{"formula": "Mo3W2Nb4(11-20) slab", "sg": "P-3m1, No. 164", "case": "t_film = 4.5 Å", "xc": "HISS", "remark": "doubtful: it includes the strain energy of another functional's geometry", "γ_surf [J m⁻²]": 3.2}
{"formula": "V4Pd5", "sg": "I4/mmm", "xc": "r2SCAN", "per-atom electron population of the occupied V(3d) states": 3.8, "mean energy of the filled vanadium 3d states measured from the Fermi level [eV]": -1.77, "per-atom electron population of the occupied Pd(4d) states": 9.3, "mean energy of the filled palladium 4d states measured from the Fermi level [eV]": -3.43}
{"formula": "Pt6TiSc", "sg": "P4/mmm, No. 123", "xc": "r2SCAN", "absorptive part ε_2 of the interband dielectric function averaged from 800 to 2500 nm": 28}
{"formula": "GaAgSiS4", "sg": "I-4, No. 82", "xc": "r2SCAN", "formation enthalpy [eV/atom]": -0.7}
{"formula": "cubic RbCl(110)/cubic Ag2MoO4(110) heterojunction", "xc": "r²SCAN+rVV10 with HSE06 band edges", "valence-band edge of the film above that of the substrate [eV]": -0.998, "conduction-band edge of the film above that of the substrate [eV]": 1.80}
{"formula": "bcc Cs(110)/orthorhombic ZnGeN2(010) interface", "xc": "r²SCAN+rVV10", "shortest distance across the interface [angstrom]": 2.85, "interfacial dipole energy [eV]": -2.79}
{"formula": "CaGe2Ir2", "sg": "I4/mmm, No. 139", "xc": "MACE-MPA-0 (machine-learned potential)", "formation enthalpy [eV/atom]": -0.5}
{"formula": "LaCuOSe (lanthanum copper oxyselenide)", "sg": "P4/nmm, No. 129", "case": "geometry: r2SCAN", "xc": "HSE06", "theoretical E_gap [eV]": 2.7, "observed": "band gap 2.82 eV"}
{"formula": "Np2Br3Cl3", "sg": "P-6, No. 174", "xc": "r²SCAN+rVV10", "energy above the convex hull [meV/atom]": 0.0, "cohesive energy E_c [eV/atom]": 4.52, "density [g/cm3]": 6.24}
{"formula": "AmOCl (americium oxychloride)", "case": "2D sheet", "xc": "HSE06", "magnetization M [μ_B/atom]": 2.0}
{"formula": "SnRh2Y5", "sg": "I4/mcm, No. 140", "xc": "r2SCAN", "free-carrier plasma frequency [eV]": 2.29, "square root of the mean-square Fermi velocity [×10⁵ m/s]": 2.35, "electrical resistivity times electron MFP [×10⁻¹⁶ Ω m²]": 24.0, "plasma frequency along the direction where it is lowest [eV]": 2.22, "plasma frequency along the direction where it is highest [eV]": 2.43, "ρ × λ (best axis) [×10⁻¹⁶ Ω m²]": 21.2}
{"formula": "ReCs2F7", "sg": "C2/c, No. 15", "xc": "r2SCAN", "electron DOS effective mass [m₀]": 24, "effective DOS N_c (T = 300 K) [cm⁻³]": 2.9e+21, "energy offset of the next same-spin conduction band [eV]": 0.00, "separation between the spin-up and spin-down conduction band minima [eV]": 0.75, "valence band DOS mass [m₀]": 20, "N_v at 300 K [cm⁻³]": 2.2e+21}